HSE06 hybrid DFT run on BiRhTh (space group F-43m) finished: calculated E_g = 1.02 eV
HSE06 hybrid DFT run on SnZn2Te4 (space group I-4) finished: calculated E_g = 1.19 eV
DFT (PBE) run on NiCo5Fe6 (space group Pmmm), -0.8% [010] uniaxial strain finished: calculated E_g = 0.00 eV
PBE0 run on B1 PbTe, under biaxial strain of -2% in the (001) plane finished: calculated E_g = 1.59 eV; vs measured: unstrained PbTe (rock salt, Fm-3m): band gap 0.19 eV (4 K, earlier experiment)
r2SCAN meta-GGA run on Sn3O4 (space group Pnma) finished: calculated E_g = 2.83 eV; vs measured: Sn3O4 (phase not stated): optical gap 2.73 eV (microwave-hydrothermal flower-like microspheres)
HSE06 hybrid DFT run on Na2KBN2 (space group I4/mmm) finished: calculated E_g = 3.06 eV
GLLB-SC run on zincblende AlP (space group F-43m) finished: calculated E_g = 2.77 eV; vs measured: band gap 2.45 eV (zincblende, 298 K, indirect)
HSE06 hybrid DFT run on GaAcO3 (space group R-3c) finished: calculated E_g = 4.90 eV
HSE06@PBE run on Ca2Mg2OF6 (space group Pmmn), +1% biaxial strain in the (001) plane finished: calculated E_g = 6.41 eV
r2SCAN meta-GGA run on Pt2PdY (space group P4/mmm) finished: calculated E_g = 0.00 eV
HSE06 hybrid DFT run on Cu4CaSrO4 (space group I-4m2) finished: calculated E_g = 2.86 eV
r2SCAN meta-GGA run on LaRhTl2 (space group Cmcm) finished: calculated E_g = 0.00 eV
GW (G0W0@r²SCAN) run on Na2Sr2Ti4VSi2O20P (space group C2), start: r²SCAN finished: calculated E_g = 4.92 eV
HSE06 hybrid DFT run on YO2H (space group P21/m) finished: calculated E_g = 5.81 eV
GW (G0W0@r²SCAN) run on ScOF (space group Fdd2) finished: calculated E_g = 7.62 eV
DFT (PBEsol) run on ordered Zn0.75Cd0.25Se (space group Cm) finished: calculated E_g = 0.94 eV; vs measured: Zn0.75Cd0.25Se (alloy, F-43m): band gap 2.46 eV (film, 15 K, photoluminescence)
HSE06 with spin-orbit coupling run on GaGeSe (space group P63mc) finished: calculated E_g = 0.94 eV
PBE0@PBE run on α-GeTe, under biaxial strain of +2% in the (0001) plane finished: calculated E_g = 1.41 eV; vs measured: unstrained GeTe (R3m): optical gap 0.5 eV
GW (G0W0@PBEsol) run on α-Li2O, under biaxial strain of -2% in the (001) plane finished: calculated E_g = 7.44 eV; vs measured: unstrained Li2O (Fm-3m): band gap 8.0 eV
r²SCAN+rVV10 run on WPbO4 (space group P2/c) finished: calculated E_g = 2.54 eV; vs measured: WPbO4 (scheelite, I41/a): band gap 3.9 eV
evGW0 run on YLi3O3 (space group Pm-3m) finished: calculated E_g = 4.47 eV
HSE06 hybrid DFT run on Tl2MoSe4 (space group I-42m) finished: calculated E_g = 1.95 eV
r²SCAN+rVV10 run on Bi3AgTe4Br2 (space group C2/m) finished: calculated E_g = 1.00 eV
HSE06 hybrid DFT run on α-Rh2O3 finished: calculated E_g = 2.54 eV; vs measured: band gap 1.4 eV (I)
r2SCAN meta-GGA run on YLaO3 (space group P3m1) finished: calculated E_g = 4.52 eV
PBE0 run on CsSbF6 (space group R-3) finished: calculated E_g = 8.95 eV
PBE0@PBE run on Al3SrBa2Ge3H3 (space group R3) (remark: doubtful: the k-points may have missed a band edge, or a crossing of bands) finished: calculated E_g = 1.79 eV
r2SCAN meta-GGA run on LiInSn (space group P63mc) finished: calculated E_g = 0.00 eV
GW (G0W0@PBE) run on Rb2SiF6 (space group Fm-3m) finished: calculated E_g = 11.48 eV
r²SCAN+rVV10 run on Be3BaKP3 (space group P4/nmm) finished: calculated E_g = 0.51 eV
HSE06 hybrid DFT run on LuHSe (space group P-6m2) finished: calculated E_g = 2.16 eV
r2SCAN meta-GGA run on TiAlTlO4 (space group Imm2) finished: calculated E_g = 3.58 eV